Computed values

r2SCAN + spin-orbit coupling gives holes in KLiTe (P4/nmm) a Seebeck coefficient S at T = 600 K and doping concentration 1e+18 cm⁻³ of 629 μV K⁻¹, a Seebeck coefficient S at T = 600 K and doping concentration 1e+19 cm⁻³ of 431 μV K⁻¹, a Seebeck coefficient S at T = 600 K and doping concentration 1e+20 cm⁻³ of 239 μV K⁻¹ and a Seebeck coefficient S at T = 600 K and doping concentration 1e+21 cm⁻³ of 100 μV K⁻¹.
r2SCAN gives a Vac_O⁰ center (next to 1 Ga, 1 Mn and 1 Sb) in Ga₂MnSbO₈ (#65) (simulation box of 24 atoms) a DOS within ~0.4 eV of EF of 0.011 states/eV per atom, a total spin moment per cell of 6 Bohr magnetons and a maximum local spin moment of 2.615 Bohr magnetons.
r2SCAN predicts that PtZn₂O₄ (#74) (absolute temperature 300 K) has a cubic anharmonicity of the forces at classical thermal amplitudes as a percentage of the harmonic term of 15, a percentage share of four-phonon interactions in the scattering of heat-conducting phonons of 6 and a percentage of κ_lat carried by phonon coherences of 2.
PBEsol predicts that YSr₂O₃ (#164) (P3m1 atomic arrangement with 17% mixed pairs) has a cell volume per atom of 15.5 Å^3/atom.
r2SCAN + spin-orbit coupling predicts that conduction-band electrons in RbC₂N₇O₆ (#2) (remark: The electrons are so heavy that they may hop rather than move in bands, which the calculation assumes) has a Seebeck coefficient S at T = 600 K and doping concentration 1e+18 cm⁻³ of -774 μV K⁻¹, a Seebeck coefficient S at T = 600 K and doping concentration 1e+19 cm⁻³ of -575 μV K⁻¹, a Seebeck coefficient S at T = 600 K and doping concentration 1e+20 cm⁻³ of -377 μV K⁻¹ and a Seebeck coefficient S at T = 600 K and doping concentration 1e+21 cm⁻³ of -180 μV K⁻¹.
r2SCAN predicts that ZnCo₂Y₅ (#140) has a largest sphere-integrated spin magnetisation of 1.27 Bohr magnetons, a splitting between spin-up and spin-down bands averaged over the top 1 eV of filled states of 0.066 eV, a mean spin splitting ⟨ΔEs⟩ of the empty bands (lowest 1 eV) of 0.039 eV, a maximum current spin polarization of 23 % and an energy of the lowest competing magnetic order relative to the lowest altermagnetic order of -30 meV per magnetic atom.
r2SCAN predicts that AuPd₄Sb (#12) (remark: metallic, and in good metals electrons carry most of the heat) has a bulk-to-shear modulus ratio of 5.10, a longitudinal sound velocity vL of 4.02 km/s, a transverse speed of sound of 1.59 km/s, a Debye velocity of 1.80 km/s, a θ_Debye of 211 K and a κL,min of 0.63 W m-1 K-1.
r2SCAN predicts that Al₂Au₂Cu₅ (#12) has a DOS at EF with SOC of 0.29 per eV per atom.
r2SCAN+rVV10 predicts that InScMnSe₃ (#63) has a cell volume per atom of 24.1 Å^3/atom.
r2SCAN gives tin niobate (#25) a cell volume per atom of 14.2 Å^3/atom. Measurements on SnNb2O6 (C2/c) find a volume of 12.87 Å³/atom (diffraction).
MACE-MPA-0 (machine-learned potential) predicts that CaZnO2 (Cmcm) has an E_f of -2.26 eV/atom.
PBEsol+DMFT gives PdCuAsSeS (Cmc21) a largest local d moment surviving at long times in the paramagnet of 0.050 Bohr magnetons, a largest equal-time local magnetic moment of any d shell of 0.907 Bohr magnetons and a quasiparticle mass enhancement factor m*/mb of 1.018.
r2SCAN gives Rh₃Mg₃Sc (#65) a DOS(EF) of 0.33 per eV per atom.
r2SCAN predicts that a (110)-oriented Y₁₅WO₃₂ surface (#8) (remark: may be polar) has an E_surf of 0.94 J/m2.
rev-vdW-DF2 gives C14 Cr₂Ti (#194) an elastic constant C33 of 299 GPa, an elastic constant C44 of 54.7 GPa and an elastic constant C66 of 86.8 GPa.
r2SCAN+rVV10 with HSE06 band edges gives P6/mmm LaGa2(0001) on R-3 ZnGeO3(0001) (remark: this method failed a lab check: a barrier's change between two metals on one substrate) an n-type Schottky barrier of -0.158 eV and a p-type Schottky barrier of 4.62 eV.
r2SCAN gives RuMoNb₄ (#123) an elastic constant C11 of 351 GPa, an elastic constant C12 of 168 GPa, an elastic constant C13 of 147 GPa, an elastic constant C33 of 338 GPa, an elastic constant C44 of 70.3 GPa and an elastic constant C66 of 65.8 GPa.
r2SCAN gives SnGa₃Cu₄Ca₂ (#115) an energy width ΔE of the hyperbolic window of 0.00 eV and a ⟨ε2^inter⟩ (800–2500 nm) of 45.
r2SCAN predicts that ordered W₀.₂₅Mo₀.₇₅Te₀.₅Se₁.₅ (#187) has a non-SOC r2SCAN band gap of 0.60 eV.
r2SCAN with HSE06 band edges predicts that a Ba_Si center in 4H-silicon carbide (2a (0, 0, 0)) has a (−/2−) CTL above the VBM of 2.05 eV and a (−/2−) CTL below the CBM of 1.10 eV.
r2SCAN gives a random alloy of Zr0.75Ce0.25O2 (P21/c) an average Zr–O nearest-neighbor distance of 2.18 Å and an average Ce–O nearest-neighbor distance of 2.29 Å.
r2SCAN+D3(BJ)-ATM predicts that orthorhombic lanthanum scandate (#62) (+1.2% uniaxial strain parallel to [010]) has a static dielectric constant of 30.0. As measured, unstrained LaScO3 (Pnma) has a static permittivity of 30 (298 K).
r2SCAN+rVV10 gives a LaZn(111)/CaF₂(111) stack, fit 3 (remark: this method failed a lab check: work of separation) a work of separation of 0.530 J/m2.
r2SCAN+rVV10 predicts that a Pt(100)/CrN(100) stack (remark: this method failed a lab check: work of separation) has a work of separation of 2.66 J/m2.
PBEsol+DMFT gives YMn2Co2 (I4/mmm) (-1% biaxial strain in the (110) plane) a largest local d moment surviving at long times in the paramagnet of 3.196 Bohr magnetons and a largest equal-time local magnetic moment of any d shell of 3.443 Bohr magnetons.
SOGGA gives rock-salt InP (Fm-3m) a DOS within ~0.4 eV of EF of 0.491 states/eV per atom.
r2SCAN+U predicts that VMgO₃ (#63) (absolute temperature 300 K) has a median phonon mean free path for heat conduction of 66 nm, a v_median of heat-carrying phonons of 4.1 km/s and a median relaxation time of heat-carrying phonons of 14 ps.
HSE06 gives a Hᵢ center in Lu₃Ga₅O₁₂ garnet a (+/−) CTL above the VBM of 4.43 eV and a (+/−) CTL below the CBM of 0.77 eV.
r2SCAN gives NiAu5In4 (C2/m) a calculated band gap of 0.00 eV.
r2SCAN+D3(BJ) predicts that C34H54S2 (P-1) (remark: doubtful: the cell isn't fully relaxed) has a cell volume per atom of 8.1 Å^3/atom. Experiment gives C34H54S2 (P-1) a volume of 8.61 Å³/atom (200 K, diffraction).
r2SCAN predicts that Ba2PdPtAu6 (C2/m) has a C_abs/V of a small sphere in water (400–700 nm) of 18 μm²/μm³ and a C_abs/V of a small sphere in water (700–1350 nm) of 6.9 μm²/μm³.
r2SCAN+rVV10 predicts that monolayer antimonene on TaN(100) (remark: the sheet didn't stay whole) has an interlayer distance of 2.80 Å, a WF of the contact of 3.14 eV and a shift of the vacuum level caused by the 2D overlayer of 0.871 eV.